Computed values

We ran DFT-r2SCAN on cubic Fe3Ge (Pm-3m, No. 221) (uniaxial [001] strain of +2%, laterally clamped) and found that its calculated band gap is 0.00 eV.
We ran HSEsol on rhombohedral CdZn3Se2Te2 (R3m, No. 160) and found that its calculated band gap is 0.85 eV.
We ran r2SCAN+U on Ba2CrO4 (P21/m) and found that its calculated band gap is 1.91 eV.
When cubic TaFe4Zn (F-43m, No. 216) is calculated with DFT-HSE06, the calculated band gap is 0.00 eV.
We ran HSE06+D3(BJ) on monoclinic TaTi2S2Se4 (Cm, No. 8) ((001) biaxial strain, ε = -0.5%) and found that its calculated band gap is 0.00 eV.
When trigonal Ba3Tb2IrO9 (P-3m1, No. 164) is calculated with DFT-HSE06 (remark: 4f levels left out), the calculated band gap is 1.94 eV.
When wurtz-stannite AgCd2GaS4 (geometry: r2SCAN) is calculated with DD-r2SCANH with spin-orbit coupling, the calculated band gap is 2.67 eV. Experiment gives it an optical gap of 2.15 eV (orthorhombic, 300 K).
We ran B3LYP on r-boron nitride (R3m, No. 160) (at 1.5 GPa) and found that its calculated band gap is 5.73 eV. In the lab, BN (3-layer polytype, R3m) at ambient pressure shows an optical gap of 5.95 eV (8 K, micro-photoluminescence).